Calculated properties

According to GGA-PBEsol, CsSn2Cl5 [I4/mcm] has a mass density of 3.84 g/cm3.

According to GGA-PBE, aktashite (Cu$_{6}$Hg$_{3}$As$_{4}$S$_{12}$) (uniaxially strained by +1.5% along [0001]) (remark: doubtful: the gap is so narrow that the bands may be inverted) has an electron effective mass m* of 0.08 m₀.

At the r²SCAN level, BaThO$_{3}$ (barium thorium oxide) [#140] shows a V/N of 18.4 Å³/atom. In experiments on BaThO3 (Pm-3m), the volume is 17.98 Å³/atom (diffraction).

According to GGA-PBEsol, Ba$_{2}$NCl [#166] has a ΔE$_{f}$ of -1.46 eV atom⁻¹.

At the isotropic Eliashberg theory in PBEsol level, BaGe$_{2}$ (barium digermanide) [#164] shows an isotropic Eliashberg T$_{c}$ of 0.0 K.

According to WC, wurtzite zinc(II) oxide [#186] ((0001) plane strained biaxially by +1.6%) has a reciprocal of the direction-averaged inverse hole effective mass of 0.451 m₀, an energy difference ΔE with respect to the unstrained lattice of 3.455 meV atom⁻¹ and an average in-plane stress (tensile positive) of 2.879 GPa. When unstrained ZnO (wurtzite, P63mc) is measured, the hole mass is 0.59 m_e.

According to r²SCANh, InHf$_{2}$SbO$_{8}$ [#3] has a net spin moment of 0.00 μB/atom.

According to GGA-PBEsol, B1 caesium hydride (remark: without LO-TO splitting) has a maximum zone-center phonon frequency (no LO-TO splitting) of 402 cm⁻¹.

At the GGA-PBEsol level, CsV3O6(SeO3)(TeO3) [P63] shows a mass density of 4.45 g/cm3.

At the r²SCAN level, ScPtZn$_{2}$ [#59] shows a ΔE$_{f}$ of -0.76 eV atom⁻¹.

At the r²SCANh level, LiBaTeF [#129] shows a computed band gap of 3.58 eV.

At the the Bethe-Salpeter equation (on r²SCAN's bands, from G0W0's gap) level, CaSiN$_{2}$ (calcium silicon nitride) [#122] (gap: G0W0) shows a computed excitation energy of the lowest bright exciton (using the G0W0 quasiparticle gap) of 5.80 eV.

According to AM05, CrReO$_{4}$ [#215] has a max. atomic spin moment m$_{s}$ of 3.668 μ_B. In experiments on CrReO4 (C2/m), the ordered moment is 1.91 μB (for Cr, 2 K, neutron powder diffraction).

At the PBEsol+DMFT at 600 K level, Cu$_{2}$NiO$_{4}$ [#227] (double counting: following, kelvin: 600) shows a magnetic-ion PDOS normalized to the total DOS at the poorer DMFT gap edge (0 when the gap is absent or determined by a wide band) of 0.0 %.

At the r²SCAN+rVV10 level, LiMoS$_{2}$ [#2] shows a V/N of 15.2 Å³/atom. Experiment gives it a volume of 15.02 Å³/atom (diffraction).

According to GGA-PBEsol, Nb4Fe3RuSb4 [P-43m] has a mass density of 8.880 g/cm3, a mean nearest-neighbor separation of 2.567 angstrom, a length of lattice vector a of 5.952 angstrom, an average distance d$_{avg}$ from Fe to the 8 nearest atoms of 2.563 angstrom and an average distance d$_{avg}$ from Ru to the 8 nearest atoms of 2.622 angstrom.

At the r²SCAN+rVV10 level, CuHg$_{2}$SbF$_{6}$ [#162] shows a ΔE$_{f}$ of -1.77 eV atom⁻¹.

According to HSE06, pavonite (AgBi$_{3}$S$_{5}$) has a computed smallest direct band-gap energy E$_{g}$,dir of 1.14 eV. As measured, it has a band gap of 0.6 eV (polycrystal, 295 K, diffuse reflectance absorption edge).

At the r²SCAN level, Hf$_{3}$ZrP$_{4}$ [#156] shows a net spin moment of 0.00 μB/atom.

At the r²SCAN+U+rVV10 level, CsVI$_{3}$ [#194] shows a maximum local magnetic moment of 2.66 μ_B, a saturation magnetization of 0.00 T and an energy gain of the FM state over the most stable alternative spin configuration of -61 meV per magnetic atom. In the lab, it shows an ordered moment of 1.64 μB (CsNiCl3 type, for V, neutron diffraction).

At the PBEsol+DMFT at 600 K, paramagnetic level, NaPdO$_{2}$ [#12] (double counting: following, kelvin: 600) shows a DMFT-calculated electronic gap of the paramagnet of 0.9 eV, a largest persistent on-site moment along one axis in the paramagnetic DMFT solution of 0.8 μ_B and a largest instantaneous local magnetic moment along one axis from DMFT of 1.20 μ_B.

At the r²SCAN+rVV10 level, Ag2HgSnTe4 [#82] shows a ΔE$_{f}$ of -0.14 eV atom⁻¹.

At the r²SCAN+rVV10 level, Na3SbTe3 [P31m] shows a net spin moment of 0.00 μB/atom.

According to GGA-PBE, Na$_{2}$LiNi$_{3}$O$_{6}$ [#2] has a computed band gap of 0.00 eV.

According to RPBE, tetragonal palladium monoxide [#131] has a lowest zone-centre optic mode frequency (negative when imaginary) of 142.5 cm⁻¹.

According to PBE+D3(BJ), a free-standing 2D crystal of ZrMoSe$_{4}$ [#8] (thickness of 2 layers) has a cleavage energy of 0.57 J/m2.

At the r²SCAN+rVV10 level, TlV2F7 [P-1] shows a mass density of 5.23 g/cm3, an E$_{hull}$ (compound itself excluded from the hull) of 18 meV atom⁻¹ and a cohesive energy of 4.89 eV atom⁻¹.

At the GGA-PBEsol level, HfZrGeSi [#123] shows a ΔE$_{f}$ of -0.70 eV atom⁻¹.

According to r²SCAN+rVV10, naphthalene (C$_{10}$H$_{8}$) has a net spin moment of 0.00 μB/atom.

According to r²SCAN, ScCuSn [P63mc] has a V/N of 19.1 Å³/atom.

According to r²SCAN, LaCu$_{2}$ [#191] (uniaxially strained by +2.4% along [0001]) has a V/N of 20.8 Å³/atom. Experiment gives unstrained LaCu2 (P6/mmm) a volume of 20.81 Å³/atom (diffraction).

At the r²SCAN+rVV10 level, LiAgI2 [Pmc21] shows a computed band gap of 2.98 eV.